Simulation summary

compound	symmetry	system	theory	remark	result	experiment
CaAgP	P-62m, #189	-	DFT (r2SCAN)	-	elastic constant (C11) 129 GPa; elastic constant (C12) 42.0 GPa; elastic constant (C13) 45.2 GPa; elastic constant (C33) 136 GPa; elastic constant (C44) 47.1 GPa	-
Ba2As	P21/c, #14	-	r2SCAN+rVV10	-	volume 42.6 Å³/atom	Ba2As (I4/mmm): volume = 38.07 Å³/atom (diffraction)
K5H3S5O14	C2/m, #12	-	DFT (r2SCAN)	-	bulk modulus 21 GPa	-
Rb3YBi2S6	C2/m, #12	-	r2SCAN+rVV10 shifted to the HSE06 gap	-	refractive index at long wavelengths 2.52; electronic permittivity 6.33; refractive index at 589 nm 2.73; birefringence at long wavelengths 0.210; birefringence at 589 nm 0.291; Abbe number 9.0	-
NaCuPaSe3	Cmcm	-	DFT (r2SCAN)	-	hole mass (along a) 33 m_e	-
ZnBeSi2O6	Ibam, #72	-	r2SCAN shifted to the HSE06 gap	-	refractive index at 589 nm (along a) 1.60; refractive index at 589 nm (along b) 1.56; refractive index at 589 nm (along c) 1.56	-
BaAg2Au2	I4/mmm, #139	-	DFT (r2SCAN)	-	formation energy -0.42 eV/atom	-
Ba2Gd2O5	P4mm, #99	-	DFT (r2SCAN)	-	mean Bader charge (Ba) 1.53 e; mean Bader charge (Gd) 2.03 e; mean Bader charge (O) -1.43 e	-
ordered Hf0.5Zr0.5O2	Pc, #7	Hf-site Ta next to Hf-site Sr (Ta_Hf–Sr_Hf), alloy in an ordered configuration	PBE0	some electrons of Sr_Hf–Ta_Hf(-5) may be the host's own; Sr_Hf–Ta_Hf(-5) may not be converged	transition level above valence band (-3/-5) 5.79 eV	-
ordered Hf0.5Ti2.5Ru2	P4/mmm, #123	-	DFT (r2SCAN)	metallic, and in good metals electrons carry most of the heat	bulk over shear modulus 1.90; longitudinal sound speed 5.97 km/s; transverse sound speed 3.32 km/s; mean sound speed 3.70 km/s; Debye temperature 443 K; minimum lattice thermal conductivity 1.1 W/(m K)	-
calciotantite (CaTa4O11)	-	n-type carriers	HSE06 with spin–orbit coupling	-	highest power factor over relaxation time (600 K) 16 ×10¹⁰ W/(m K² s); highest power factor over relaxation time (900 K) 21 ×10¹⁰ W/(m K² s)	-
LiNbO3-type ZnTiO3	R3c, #161	+1.2% axial strain in the [0001] direction	PBEsol+DMFT	-	largest lasting moment of a d shell in the paramagnet 0.044 μB; largest instantaneous moment of a d shell 1.170 μB	-
CuAlTe2	Pm, #6	-	r2SCAN with spin–orbit coupling	The undoped crystal's own electrons and holes change the coefficient by 10 μV/K or more up to 10¹⁸ per cm³ at 900 K, and the second set's often at heavier doping and lower temperature too. Those values hang on the gap, and on giving electrons and holes the same relaxation time. r2SCAN usually makes a gap too narrow. HSE06 gives these bands a gap of 1.30 eV	undoped Seebeck coefficient with scattering by density of states (600 K) 111 μV/K; undoped Seebeck coefficient with scattering by density of states (900 K) -26 μV/K	-
Li2MgRhO4	P2/m	-	DFT (r2SCAN)	-	states at the Fermi level 0.41 per eV per atom	-
wurtzite MgTe	-	Mg-site Nd (Nd_Mg)	r2SCAN+rVV10 with HSE06 band edges	further charges may be stable	unpaired electrons outside 4f shells (charge +1) 0.00; unpaired electrons outside 4f shells (charge 0) 1	-
La4TeS3	P63/mmc	-	r2SCAN+rVV10	-	elastic constant (C11) 116 GPa; elastic constant (C12) 54.8 GPa; elastic constant (C13) 62.5 GPa; elastic constant (C33) 118 GPa; elastic constant (C44) 63.2 GPa	-
La2PdGa4Al3	P-4m2, #115	-	DFT (r2SCAN)	-	formation energy -0.64 eV/atom	-
SrBe2N2	I4/mcm, #140	N-site O (O_N), at the chemical potential limit most favorable to the defect	r2SCAN with HSE06 band edges	further charges may be stable	formation energy with Fermi level at valence band top (charge +1) -2.05 eV	-
Tl3CdNp2O9	P-3m1, #164	-	r2SCAN+U	-	calculated band gap with spin-orbit coupling 0.00 eV	-
Rh4PdPt4	I4/mmm, #139	-	DFT (r2SCAN)	-	resistivity times mean free path along worst axis 6.74 ×10⁻¹⁶ Ω m²; spin polarisation of current 22 %	-
Cu2CdGeTe2S2	C2, #5	S-site vacancy (V_S), at the chemical potential limit most favorable to the defect	r2SCAN with HSE06 band edges	further charges may be stable	formation energy with Fermi level in mid gap 1.23 eV	-
CaY2ZrP4	P2/m, #10	neutral Y-site vacancy (V_Y) (site 2 of 2), vs. pure elements, 32 atoms/cell	MS-PBEl	doubtful: it includes the strain energy of another functional's geometry	formation energy 7.41 eV	-
Ti(0001)/GaSb(111)A, fit 2	-	-	r2SCAN+rVV10 with HSE06 band edges	this method failed a lab check: a barrier's change between two metals on one substrate	electron barrier 0.373 eV; hole barrier 0.242 eV	-
Ba4Pd3Si	Pmm2	-	DFT (r2SCAN)	-	mean Bader charge (Ba) 1.14 e; mean Bader charge (Pd) -1.19 e; mean Bader charge (Si) -0.99 e	-
LiAcPH	P4/nmm, #129	-	hybrid DFT (HSE06)	-	calculated least direct gap 1.30 eV; calculated band gap with spin-orbit coupling 1.23 eV; calculated least direct gap with spin-orbit coupling 1.26 eV	-
MnFeSi2	Fm-3m, #225	Mn-site Re (Re_Mn), sublattice concentration 1/8	optB86b-vdW	doubtful: it includes the strain energy of another functional's geometry	substitution energy 1.07 eV	-
ZnIn2SnO6	R3, #146	Zn_i diffusion, ion charge: 2, path: the easiest	HSE06 on a learned potential's paths	-	migration barrier 1.33 eV	-
YMn3Ni2	Cmmm, #65	-	DFT (r2SCAN)	-	absorption of a small sphere in water (400 to 700 nm) 16 μm²/μm³; absorption of a small sphere in water (700 to 1350 nm) 5.1 μm²/μm³	-
TaFe4Ir	F-43m, #216	-	DFT (r2SCAN)	-	field gradient Vzz (Ta) 0.00 ×10²¹ V/m²; field gradient Vzz (Fe) -4.70 ×10²¹ V/m²; field gradient's asymmetry (Fe) 0.00; field gradient Vzz (Ir) 0.00 ×10²¹ V/m²	-
ZnTi4N3	P63/mmc, #194	-	DFT (r2SCAN)	-	plasma energy (a) 3.4 eV; plasma energy (c) 2.6 eV	-
Gd6CrSi2S14	P1, #1	-	DFT (r2SCAN)	-	hole mass (at 12° from a) 22 m_e; hole mass (at 10° from [011]) 41 m_e	-
Tl2Au2P2Se6	C2/m	-	r2SCAN+rVV10	-	shear modulus 8.9 GPa; Young's modulus 24.4 GPa; Poisson ratio 0.36; density 7.11 g/cm³; hydrostatic bulk modulus 28.5 GPa; universal anisotropy index 10	-